PBE run on ZrV2H2 [#82] finished: net magnetic moment = 0.0 μB/atom
r2SCAN+rVV10 run on TlNbS3 [#62] finished: net magnetic moment = 0.0 μB/atom
r2SCAN+U run on MnMoCl6 [#1] (remark: the magnetic order is undecided) finished: net magnetic moment = 0.9 μB/atom
r²SCAN run on LiCu3S8 [#81] finished: net magnetic moment = 0.0 μB/atom
r²SCAN run on C14 FeBe2 [#194] finished: net magnetic moment = 0.7 μB/atom; vs measured: saturation moment per atom = 0.6467 μB (5 K, magnetization)
optB86b-vdW run on Si2H2BrCl [#6] finished: net magnetic moment = 0.0 μB/atom
r2SCAN+rVV10 run on Ba5Sb4 [Cmce] finished: net magnetic moment = 0.0 μB/atom
r²SCAN run on CrAlGe [#43] finished: net magnetic moment = 0.0 μB/atom; vs measured: CrAlGe (TiSi2 type, orthorhombic, Fddd): saturation moment per atom = 0.138 μB (5 K, Arrott plot)
PBE0 run on zinc-blende CdTe [F-43m] finished: net magnetic moment = 0.0 μB/atom
r²SCAN run on GePoO4 [#141] finished: net magnetic moment = 0.0 μB/atom
r²SCAN run on Li2Th(CN2)3 [#182] finished: net magnetic moment = 0.0 μB/atom
PBE run on Y6C3I7 [Cm] finished: net magnetic moment = 0.0 μB/atom
r²SCAN run on LiCa2CoN2 [#47] finished: net magnetic moment = 0.0 μB/atom
HSEsol run on CoVS2Br2, isolated sheet, +0.75% biaxial strain in its plane finished: net magnetic moment = 0.3 μB/atom
PBEsol run on CoMn4S8 [#12] finished: net magnetic moment = 0.0 μB/atom
r2SCAN+rVV10 run on IF3 [#63] finished: net magnetic moment = 0.0 μB/atom
r²SCAN run on rhombohedral Cr2S3 [R-3] (remark: the magnetic order is undecided) finished: net magnetic moment = 0.0 μB/atom
r2SCAN+rVV10 run on Li5B4C6 [#12] finished: net magnetic moment = 0.0 μB/atom
r²SCAN run on ZrRh3B [#221] finished: net magnetic moment = 0.0 μB/atom
r²SCAN run on VWOs [#62] finished: net magnetic moment = 0.0 μB/atom
r2SCAN+rVV10 run on TlNdSe2 [#166] (remark: 4f moments left out) finished: net magnetic moment = 0.0 μB/atom
r2SCAN+rVV10 run on SrMg2Cl6 [#162] finished: net magnetic moment = 0.0 μB/atom
r²SCAN run on ScMo3B4 [#25] finished: net magnetic moment = 0.0 μB/atom
PBE run on Ac2Se [#129] finished: net magnetic moment = 0.0 μB/atom
HSE06 run on RbAsSe2 [#12] finished: net magnetic moment = 0.0 μB/atom
r²SCAN run on Cs3KTe2 [Cmcm] finished: net magnetic moment = 0.0 μB/atom
PBE run on Sc3PbN [Pm-3m] finished: net magnetic moment = 0.0 μB/atom
PBE run on Mn2Au5 [#12] finished: net magnetic moment = 0.0 μB/atom
r²SCAN run on MgRhTe [#216] finished: net magnetic moment = 0.0 μB/atom
r2SCAN+rVV10 run on NaBaBiTe [#11] finished: net magnetic moment = 0.0 μB/atom
r²SCAN run on Nd3Dy(BO3)4 [#6] (remark: 4f moments left out) finished: net magnetic moment = 0.0 μB/atom
HSE06 run on LuOF [#129] finished: net magnetic moment = 0.0 μB/atom